Simulation summary

Task: estimate the r²SCAN result for SrRu2O6 [P-31m, no. 162].
Answer: shear elastic modulus 43.0 GPa, Young's modulus E 113 GPa, Poisson's ratio 0.32, theoretical density 5.17 g/cm³, incompressibility K 91.9 GPa and universal elastic anisotropy index 1.0

Task: estimate the r²SCAN result for TiAu6 [C2/m, no. 12].
Answer: magnetic moment per atom 0.0 Bohr magnetons per atom

Q: What does r²SCAN give for Ba6Rh2Pt [P-31m, no. 162]?
A: The d ln μ/d ln V of the magnetic moment μ is -0.27 and the incompressibility K is 24.0 GPa.

Q: What does HSE give for CsHgCo2Br8 [R-3, no. 148]?
A: The highest Co on-site moment magnitude within atom-centered spheres is 2.67 Bohr magnetons and the highest Br on-site moment magnitude within atom-centered spheres is 0.18 Bohr magnetons.

Q: What does r²SCAN give for ScZn2In [P4/mmm]?
A: The E_f is -0.3 eV atom⁻¹.

Q: What does diffusion Monte Carlo give for stibnite Sb2S3 [Pnma, no. 62] (using the r2SCAN-rVV10 relaxed structure)?
A: The cohesion energy is 3.04 eV atom⁻¹.
Experimentally, Sb2S3 (Pnma) has a cohesive energy of 3.12 eV per atom (heats of formation).

Q: What does r2SCAN+rVV10 give for melt-quenched amorphous silicon-boron-nitrogen-hydrogen (11 at.% Si, 39 at.% B, 27 at.% N and 23 at.% H, 2.801 g/cm3) (remark: a learned potential made the glass; the glass is under strong stress; this method failed its lab check; its conductivities tend to be low)?
A: The κ_AF at 100 K is 0.439 W/(m K), the κ_AF at 150 K is 0.746 W/(m K), the κ_AF at 200 K is 1.01 W/(m K), the κ_AF at 250 K is 1.22 W/(m K), the κ_AF at 400 K is 1.64 W/(m K) and the κ_AF at 500 K is 1.79 W/(m K).

Q: What does r²SCAN give for Y3IrS2 [I4/mmm, no. 139]?
A: The compression modulus is 90 GPa.

Task: estimate the r2SCAN+D3(BJ) result for a neutral As vacancy (site 2 of 2) in In6PAs2Sb3 [Cm] (24-atom cell, from the pure elements).
Answer: energy of formation 2.5 eV

Task: estimate the HSE result for PbLa2SnO6 [R3].
Answer: lowest q = 0 optical phonon frequency ν_opt (minus sign if imaginary) 82.80 cm-1

Task: estimate the r2SCAN+rVV10 result for melt-quenched amorphous silicon oxynitride (N/(N+O) = 0.51) (remark: a learned potential made the glass; this method failed its lab check; its conductivities tend to be low).
Answer: Allen–Feldman (AF) thermal conductivity at T = 300 K 1.11 W/(m K) and thermal diffusivity κ/(ρc) at 300 K 0.576 mm²/s

Q: What does r2SCAN+rVV10 shifted to the HSE06 gap give for AcIn2PuTe4 [P2/m]?
A: The n(0) is 3.14, the electronic part of the relative permittivity (ε_el) is 9.89, the 589 nm refractive index is 3.28, the long-wavelength birefringence is 0.048, the birefringence at 589 nm is 0.174 and the energy at which direct absorption first reaches 1 per micrometre is 1.19 eV.

Task: estimate the r²SCAN result for Sc4MgIr3 [R-3m, no. 166].
Answer: unscreened Drude plasma energy 3.65 eV, lowest bare plasma energy over all polarisations 3.46 eV, lowest-energy plasmon 13.65 eV, localized surface plasmon resonance quality factor −ε_1/ε_2 at 633 nm 0.37, total solar absorptance of an opaque surface 45 % and VLT (10 nm film) 32 %

Task: estimate the r²SCAN result for kagome Fe3Sn2 [R-3m].
Answer: theoretical density 8.21 g/cm³

Q: What does r²SCAN give for SrAuF6 [P-1]?
A: The bulk-to-shear modulus ratio is 1.95, the longitudinal sound velocity is 3.58 km s⁻¹, the speed of sound (transverse waves) is 1.97 km s⁻¹, the mean sound velocity v_m is 2.20 km s⁻¹, the Debye temperature is 277 K and the κ_L,min is 0.75 W/(m K).

Task: estimate the HSE06+BSE result for Hf2SiGeO8 [I-4m2, no. 119].
Answer: E_b (lowest direct exciton) 0.657 eV and real part of the complex refractive index at 589 nm with excitonic effects 1.969

Task: estimate the HSE result for F on O's site next to a vacancy of Hf in HfSiO4 [I41/amd].
Answer: metastable (0/1-) acceptor level above the valence band 1.29 eV, metastable (0/1-) acceptor level below the conduction band 5.95 eV, metastable (1-/2-) double acceptor level above the valence band 2.12 eV, metastable (1-/2-) double acceptor level below the conduction band 5.13 eV, metastable (2-/3-) triple acceptor level above the valence band 1.73 eV and metastable (2-/3-) triple acceptor level below the conduction band 5.51 eV

Q: What does HSE give for OsB4 [P42/nmc, no. 137]?
A: The computed minimum vertical gap between the valence and conduction bands is 3.07 eV and the computed band-gap energy (incl. SOC) is 2.75 eV.

Q: What does r2SCAN+U give for CaNiP2O7 [P-1, no. 2] (T = 600 K)?
A: The frequency at 50% cumulative lattice thermal conductivity is 67 cm-1 and the frequency at 90% cumulative lattice thermal conductivity is 283 cm-1.

Q: What does r²SCAN give for GeTe2O6 [C2/c, no. 15]?
A: The electron occupation of the 4s subshell per germanium atom is 0.5, the VBM-referenced center of mass of the occupied Ge 4s partial DOS is -8.12 eV, the electron occupation of the 4p subshell per germanium atom is 1.0, the VBM-referenced center of mass of the occupied Ge 4p partial DOS is -4.71 eV, the electron occupation of the 5s subshell per tellurium atom is 1.4 and the VBM-referenced center of mass of the occupied Te 5s partial DOS is -8.32 eV.

Q: What does r²SCAN give for Mg2Ga [P63/mmc]?
A: The average volume per atom is 20 A^3/atom.
In experiments on Mg2Ga (P-62c), the volume is 20.15 Å³/atom (diffraction).

Q: What does r²SCAN give for BaGa2SiS6 [P1, no. 1] (T = 300 K)?
A: The lattice contribution to the thermal conductivity is 1.1 W/(m K), the lattice contribution to thermal conductivity in the isotopically pure limit is 1.1 W/(m K), the lattice thermal conductivity at a grain size of 100 nm is 0.86 W/(m K), the phonon thermal diffusivity is 0.70 mm²/s, the heat capacity at constant volume (C_v) is 1.56 MJ/(m³ K) and the anharmonic linewidth/frequency (heat-capacity-weighted, %) is 2.2.

Task: estimate the r²SCAN result for ErPO4 [I41/amd].
Answer: elastic modulus c11 304 GPa, elastic modulus c12 33.4 GPa, elastic modulus c13 106 GPa, elastic modulus c33 398 GPa, elastic modulus c44 84.3 GPa and elastic modulus c66 21.4 GPa

Q: What does r2SCAN+rVV10 give for RuSe2Br6 [C2/m, no. 12]?
A: The Se–Br nearest-neighbor distance is 2.36 Å, the Ru–Se nearest-neighbor distance is 2.40 Å and the Ru–Br nearest-neighbor distance is 2.56 Å.